Crystal; Symmetry; System; Theory; Result
barium scandium fluoride Ba₂ScF₈; C2/m; -; r²SCAN; "average Bader volume of Ba 23.0 Å^3; average Bader volume of Sc 8.2 Å^3; average Bader volume of F 13.9 Å^3"
lanthanum yttrium scandium oxide LaY₃Sc₄O₁₂; Pm; n-type conduction; HSE06 with spin–orbit coupling; "Seebeck coefficient at 900 K and a carrier concentration of 1e+18 cm⁻³ -786 μV/K; Seebeck coefficient at 900 K and a carrier concentration of 1e+19 cm⁻³ -587 μV/K; Seebeck coefficient at 900 K and a carrier concentration of 1e+20 cm⁻³ -390 μV/K; Seebeck coefficient at 900 K and a carrier concentration of 1e+21 cm⁻³ -201 μV/K"
CaBiSe2Br; C2/m; -0.75% biaxial strain in the (001) plane; HSE; calculated lowest direct band-gap energy E_dir 2.621 eV
MgLaSrSbO₆; P2₁; -; a hybrid's calculation of manganese's light (HSE06 ΔSCF on r2SCAN+U's structure, scaled to measurement); emission energy Eem of Mn²⁺ 1.87 eV